Calculated properties

AM05 predicts that AgIn3 in P-3m1 has a mean atomic volume of 23.2 Å3/atom.
DFT-LDA predicts that rock-salt tantalum carbide (remark: doubtful) has a near-Fermi-level density of states (DOS, window half-width ≈ 0.4 eV) of 0.314 states/eV per atom.
HSE06+D3 gives Sb2O3 in Cmc21 a magnetization M of 0.00 Bohr magnetons per atom.
DFT (r2SCAN) predicts that Cu₅Cs₁₈O₆Te₆ in P1, No. 1 (remark: the magnetic order is undecided) has a largest atom-resolved magnetic moment of 0.18 μB, a magnetisation μ0M of 0.01 T and a FM stabilisation energy against the most favourable competing order of 0.0 meV per magnetic atom.
hybrid DFT (HSE06) predicts that Bi2O3 in Cm has a calculated smallest direct gap of 2.54 eV. In the lab, Bi2O3 (β, tetragonal, P-421c) shows a band gap of 2.58 eV.
DFT (r2SCAN) predicts that Cr₃Fe₃S₈ in R-3m, No. 166 has a mass density of 3.93 g cm⁻³, an energy above the lowest-energy combination of other phases of 8 meV atom⁻¹, an atomisation energy per atom of 4.26 eV per atom and a total density of states (TDOS) at EF of 0.59 per eV per atom.
r2SCAN+rVV10 predicts that Hg₄CsP₃ in P4/mmm, No. 123 has a G of 9.1 GPa and a Young's modulus (Y) of 25 GPa.
DFT (r2SCAN) predicts that LiGe₂BN₄ in Pc, No. 7 has an electronic contribution to the dielectric constant from r2SCAN of 5.05.
DFT (PBEsol) predicts that AlMoTaTi in P4mm, No. 99 has a lowest optical phonon frequency at Γ (imaginary shown as negative) of 136.3 cm⁻¹, a phonon-limited in-plane resistivity ρab at 300 K of 29.85 micro-ohm cm, a ρc (phonon-limited, 300 K) of 31.10 micro-ohm cm, an electron-phonon coupling parameter of 0.261 and an electronic MFP λe (T = 300 K) of 7.735 nm.
r2SCAN+D3 gives Rb₂SbCl₆ in P4/mmm, No. 123 a mean atomic volume of 28.5 Å3/atom. In the lab, Rb2SbCl6 (Fm-3m) shows a volume of 28.96 Å³/atom (293 K, diffraction).
DFT (PBE) predicts that NaInTe2 in I4/mcm has a calculated smallest direct gap of 0.75 eV.
a study of an altermagnet's splitting in HSE06 (with r2SCAN+U's k-mesh correction) gives MoCrCa₂O₆ in P2₁/c, No. 14 (remark: from a coarse k-mesh) a mean altermagnetic spin-splitting energy calculated with the HSE06 hybrid functional of 0.019 eV.
r2SCAN+D3(BJ)+SOC predicts that a two-dimensional crystal of Sc₃BiSeTe₅ in Cm, No. 8 (1 layer) (remark: doubtful: it includes the strain energy of another functional's geometry) has a cleaving energy of 0.34 J/m2.
DFT (r2SCAN) gives NdKSiS₄ in P2₁, No. 4 a mass density of 3.13 g cm⁻³ and an energy above the lowest-energy combination of other phases of -52 meV atom⁻¹. When NdKSiS4 (monoclinic) is measured, the density is 3.211 g/cm³ (single crystal, X-ray density).
DFT (r2SCAN) predicts that CoNiLiF₆ in P4₂nm, No. 102 has a mean atomic volume of 10.5 Å3/atom.
DFT (PBE) gives NaSiH3 in R3m an E_f of -0.02 eV per atom.